{"formula": "C12H30I4N2", "sg": "No. 12", "case": "at 6 GPa", "xc": "HLE17", "electron effective mass [electron masses]": 1.90}
{"formula": "CsRbSn2O3", "sg": "No. 166", "case": "at 1.5 GPa", "xc": "r²SCAN", "lowest optical phonon at the zone centre (negative if imaginary) [cm⁻¹]": 58.52}
{"formula": "Mn5Fe3", "sg": "No. 65", "case": "(111) surface", "xc": "r²SCAN", "surface energy [J/m²]": 2.19}
{"formula": "zinc-blende gallium phosphide", "sg": "No. 216", "case": "Te dopant on a P site", "xc": "HSE06", "net spin moment (charge +1) [μB]": 0}
{"formula": "Sr2Ni4SnGe3", "sg": "P-4m2", "xc": "r²SCAN", "colour CIELAB (L*)": 77, "colour CIELAB (a*)": 3, "colour CIELAB (b*)": 14, "colour CIELAB (C*)": 15}
{"formula": "Ba8In2Si", "sg": "No. 12", "xc": "r²SCAN", "elastic constant (C46) [GPa]": 0.9}
{"formula": "Na6MnSe4", "sg": "No. 186", "xc": "r2SCAN+rVV10", "bulk over shear modulus": 2.46, "longitudinal sound speed [km/s]": 3.78, "transverse sound speed [km/s]": 1.94, "mean sound speed [km/s]": 2.17, "Debye temperature [K]": 223, "minimum lattice thermal conductivity [W/(m K)]": 0.51}
{"formula": "VFe2Pd4Pt2", "sg": "No. 12", "xc": "r²SCAN", "remark": "doubtful", "magnetic moment [μB per atom]": 0.66}
{"formula": "YGa2AlN4", "sg": "No. 25", "xc": "r2SCAN+D3(BJ)", "lowest optical phonon at the zone centre (negative if imaginary) [cm⁻¹]": 122.8, "mean electronic relative permittivity": 5.800, "long-wavelength refractive index (mean over directions)": 2.408}
{"formula": "Nb3Ge (niobium-germanium)", "sg": "No. 82", "xc": "r²SCAN", "volume [Å³ per atom]": 17.5, "experiment": "Nb3Ge (Pm-3n): volume 17.25 Å³/atom (diffraction)"}
{"formula": "MgNbIr2", "sg": "No. 123", "case": "193Ir Mössbauer effect", "xc": "r²SCAN", "isomer shift against Ir metal (Ir) [mm/s]": 0.80}
{"formula": "Mg2Ir2LiZn3", "sg": "C222", "xc": "TM", "remark": "doubtful: the cell and its end members may not have kept one structure", "energy of mixing from MgIrZn2 and MgIrLi2 in the I4/mmm structure [meV/atom]": -18.15}